Formula  Space group  System  Functional  Theoretical bandgap energy [eV]  experimental value
SbF3  Ama2  -  HSE06+D3  5.6  optical gap 4.3 eV (UV-vis-NIR absorption edge)
Mg2Ni3As  P63/mmc  -  r²SCAN  0.0  -
RhTe6Cl3  R-3c  -  r²SCAN+rVV10  1.3  -
CdHg3Zn3Te7  R3m  (0001)-plane biaxial strain: +2.4%, cell clamped out of plane  HSE  0.6  -
SiGe  P-6m2  applied [0001]–[11-20] shear of +1.2%  DD-r²SCANH  1.0  Si0.5Ge0.5 (alloy, amorphous): optical gap 1.45 eV (film, hydrogenated a-Si,Ge:H, about 50 at.% Ge, glow discharge, Tauc plot)
Na2In2GeS6  Cc  -  HSE06+D3  3.4  band gap 3.17 eV (powder, 298 K, UV-vis diffuse reflectance)
LaRh2PtB  P4/mmm  -  r²SCAN  0.0  -
2H-WS2  P63/mmc  +1.2% shear strain between [0001] and [11-20]  r²SCAN+D3(BJ)  1.1  WS2 (layered van der Waals crystal, P63/mmc): band gap 1.4 eV (300 K, ionic liquid-gated ambipolar transistor transfer curves)
Y3InN4  I4/mmm  -  TASK  1.8  -
Li2Mg3PuO6  C2/m  -  HSE  3.5  -
CsRbNaP  P63mc  -  vdW-DF3-opt2  0.3  -
BaAg3F12  R-3c  -  HSE  0.0  -